crystal; symmetry; experiment; method; ΔH_f [eV atom⁻¹]
C8H13I2NO; P21, #4; -; r2SCAN+rVV10; -0.17
Ti2Ga; P63/mmc; formation enthalpy = -117 kJ/mol (powder, 298 K, direct synthesis calorimetry); r²SCAN; -0.46
Ca2Zn2As3; C2/m, #12; -; r²SCAN; -0.94
SrMgCu2Si2; P-3m1, #164; -; GGA-PBEsol; -0.32